Computed values

## Sr2MnFeO6 (strontium manganese iron oxide) in Fm-3m, No. 225
r2SCAN+U results
formation energy from the elements: -2.37 eV atom⁻¹

## Sr2CuPtO5 (strontium copper platinum oxide) in Cmmm, No. 65
r2SCAN meta-GGA results
formation energy from the elements: -1.75 eV atom⁻¹

## α-NaAlO2 in R-3m
HSE06 hybrid DFT results
formation energy from the elements: -2.63 eV atom⁻¹
experiment: NaAlO2 (Pna21): formation enthalpy = -1133 kJ/mol (298 K)

## CsTaS3 (cesium tantalum sulfide) in P63mc, No. 186
r2SCAN+rVV10 results
formation energy from the elements: -1.36 eV atom⁻¹

## AgCu5S4 (silver copper sulfide) in Cm, No. 8
r2SCAN meta-GGA results
formation energy from the elements: -0.19 eV atom⁻¹

## NaMn2SbSe in I4mm, No. 107
r2SCAN+rVV10 results
formation energy from the elements: -0.61 eV atom⁻¹

## LiMoN2F4 in I-4, No. 82
r2SCAN meta-GGA results
formation energy from the elements: -2.03 eV atom⁻¹

## GaAlO3 (gallium aluminum oxide) in Pna21, No. 33
r2SCAN meta-GGA results
formation energy from the elements: -2.69 eV atom⁻¹

## SrZn2As2 in P-3m1
r2SCAN+rVV10 results
formation energy from the elements: -0.81 eV atom⁻¹

## SeOBr2 in P21/c, No. 14
r2SCAN+D4 results
formation energy from the elements: -0.34 eV atom⁻¹
experiment: SeOBr2 (phase not stated): formation enthalpy = -140 kJ/mol (298.15 K)

## MgAlCrO4 in P-4m2
r2SCAN+U results
formation energy from the elements: -2.98 eV atom⁻¹

## PdS2 (palladium sulfide) in P-1, No. 2, no spin
HSE06+D3 results
formation energy from the elements: -0.36 eV atom⁻¹
experiment: PdS2 (Pbca): formation enthalpy = -78.21 kJ/mol, or -0.2702 eV/atom (298 K, experimental value quoted from the compilation of Kubaschewski et al.)